alpha-MoB2 (P6/mmm); PBE; calculated band gap: 0.0 eV [expt.: band gap = 0 eV (hexagonal, metallic, no gap)]
CmPtAl (Pnma); PBE; calculated band gap: 0.0 eV
metacinnabar (HgS); PET-OMAD-S (machine-learned potential); atomic volume: 25 Å³/atom [expt.: volume = 25.05 Å³/atom (diffraction)]
Rb3Cu3P2 (R-3m); r²SCAN+rVV10; mass density: 4.23 g/cm³; energy above the convex hull of competing phases: -28 meV/atom; cohesive energy: 3.12 eV per atom
AlNbO4 (Pbcn); r²SCAN+rVV10; net magnetization: 0.0 Bohr magnetons per atom
Tl (P6_3/mmc); PBE; atomic volume: 31 Å³/atom [expt.: volume = 28.04 Å³/atom (5 K, diffraction)]
CsTlTiO3 (P2_1); HSEsol; ΔHf: -2.2 eV per atom
rocksalt BaS, -2% equibiaxial strain in (001); GLLB-SC; calculated band gap: 4.2 eV [expt.: unstrained BaS (NaCl type, Fm-3m): band gap = 3.81 eV (single crystal, 2 K, indirect, X conduction band to Gamma valence band)]